Computed values

1. triclinic C18H16MnN5O4 (P-1, No. 2): r2SCAN+rVV10 24 component of the elastic stiffness tensor in Voigt notation 0.3 GPa, 25 component of the elastic stiffness tensor in Voigt notation -1.7 GPa, 26 component of the elastic stiffness tensor in Voigt notation -3.3 GPa, 34 component of the elastic stiffness tensor in Voigt notation 3.0 GPa, 35 component of the elastic stiffness tensor in Voigt notation 4.2 GPa, 36 component of the elastic stiffness tensor in Voigt notation 7.7 GPa
2. cubic Sr6SnO8 (Fm-3m, No. 225), Dy atom occupying a Sr lattice site: r2SCAN with HSE06 band edges (remark: further charges may be stable) N_unpaired (excluding 4f, q = +1) 0.00, N_unpaired (excluding 4f, q = 0) 1
3. MgZnS2 (Pmn21): DFT (r2SCAN) ∂E_g/∂p 70.4 meV/GPa, calculated volumetric deformation potential of the energy gap -4.79 eV, calculated slope of the minimum direct gap vs. ln(V/V_0) -4.79 eV, bulk modulus 68.1 GPa
4. orthorhombic SmPS (Pnma, No. 62), at 600 K: DFT (r2SCAN) median v_g (heat carriers, lowest-κ direction) 2.0 km/s, κ-weighted median phonon lifetime for transport along the least conductive direction 9.6 ps
5. hexagonal Rb3AsO4 (P63, No. 173): hybrid DFT (HSE06) calculated E_g^dir 3.954 eV, G_VRH 3.51 GPa, E_VRH 9.36 GPa, C11 10.38 GPa, C12 7.02 GPa, C13 8.94 GPa
6. TeO2 (Fdd2): HSE06+D3 enthalpy of formation -0.96 eV atom⁻¹; vs lab value: TeO2 (P41212): formation enthalpy = -323.3 kJ/mol (298 K, Barin thermochemical tables)
7. LiC(101) with a MgB2(10-10) overlayer: r2SCAN+rVV10 shortest film–substrate distance 1.52 angstrom, interface dipole Δ 2.53 eV
8. hexagonal Mo2Si3As3SeS3(0001) (P-6, No. 174): r2SCAN+D4 E_surf 0.12 J/m2
9. monoclinic MnIrCl6 (C2, No. 5): r2SCAN+U+rVV10 saturation magnetisation μ_0M_s 0.25 T, spin polarization of the density of states at the Fermi level 100 %
10. C10H10Na2O8S2 (P21/c): r2SCAN+rVV10 ⟨q_Bader⟩(Na) 0.90 e, ⟨q_Bader⟩(H) 0.30 e, ⟨q_Bader⟩(C) -0.05 e, ⟨q_Bader⟩(O) -1.39 e, ⟨q_Bader⟩(S) 3.40 e
11. monoclinic CsAg2I3 (P21, No. 4): DD-RSH-CAM with spin-orbit coupling calculated band-gap energy 4.13 eV
12. trigonal GaAl2P3 (P3m1, No. 156), -0.8% uniaxial strain along [0001]: PET-OMAD-S+D3(BJ) (machine-learned potential) average volume per atom 19.7 Å^3/atom
13. ScPd2ZnGa2 (P-3m1): DFT (r2SCAN) modulus of rigidity (G) 16.9 GPa, Young's modulus (Y) 48.3 GPa, ν 0.43, density ρ 7.99 g/cm³, bulk modulus 103 GPa, universal elastic anisotropy index 34
14. Y3RhPt2Zn2In (Amm2): DFT (r2SCAN) (remark: metallic, and in good metals electrons carry most of the heat) Pugh ratio (K/G) 3.45, P-wave velocity V_P 4.03 km/s, transverse sound velocity 1.84 km/s, average speed of sound 2.08 km/s, Debye temperature T_D 228 K, κ_ph,min 0.58 W/m·K
15. tetragonal Mn3Ge (I4/mmm): DFT-PBEsol (remark: not the ground state) lowest optical-branch frequency at the BZ center (negative for an imaginary mode) 216.4 cm⁻¹
16. monoclinic AlICl6 (P21, No. 4), Mg atom occupying an Al lattice site, in equilibrium with the phases into which the crystal would decompose: r2SCAN+rVV10 with HSE06 band edges formation energy with the Fermi level at midgap 0.69 eV
17. rhombohedral SrSnTi2O6 (R3, No. 146): DFT-PBEsol harmonic mean of the directional hole effective masses 1.148 m_0, G_VRH 39.32 GPa, E_VRH 101.8 GPa, C11 201.4 GPa, C12 99.30 GPa
18. rhombohedral SrCr2SnO6 (R3, No. 146): r2SCAN+U V_zz(Sr) 9.87 ×10²¹ V/m², asymmetry parameter η of the Sr EFG tensor 0.00, Sr quadrupolar coupling magnitude 72.8 MHz, max. NQR freq. (Sr) 12.1 MHz, V_zz(Sn) 5.49 ×10²¹ V/m², asymmetry parameter η of the Sn EFG tensor 0.00
19. trigonal HfVCl6 (P-31c, No. 163): r2SCAN+U+rVV10 shortest Hf–Cl distance 2.46 angstrom, shortest V–Cl distance 2.49 angstrom
20. orthorhombic SrZrF6 (Cmme, No. 67), Li atom occupying a Sr lattice site, in the growth that favours it most: r2SCAN with HSE06 band edges formation energy with the Fermi level at midgap -0.82 eV
21. trigonal Tl3SrCd2F9 (P-3m1, No. 164): r2SCAN shifted to the HSE06 gap long-wavelength refractive index 1.70, optical permittivity ε_opt 2.90, real part of the complex refractive index at 589 nm 1.73, long-wavelength refractive-index anisotropy 0.000, refractive-index anisotropy at 589 nm 0.001, Abbe number (ν_d) 34
22. tetragonal Hf4Rh3Cu (I4/mmm, No. 139): DFT (r2SCAN) K_0 160 GPa
23. hexagonal Ca3GaN3 (P63/m, No. 176), at 600 K: DFT (r2SCAN) a-axis lattice thermal conductivity of a single 100 nm grain 2.6 W/m·K, κ_L along b in a single 100 nm grain 2.6 W/m·K, κ_L along c in a single 100 nm grain 2.9 W/m·K
24. tetragonal In2SbTe (P4/mmm, No. 123): DFT (r2SCAN) r.m.s. velocity on the Fermi surface 10.97 10⁵ m/s, ħω_p,a 6.03 eV, ħω_p,b 6.03 eV, plasma frequency along the c axis 5.68 eV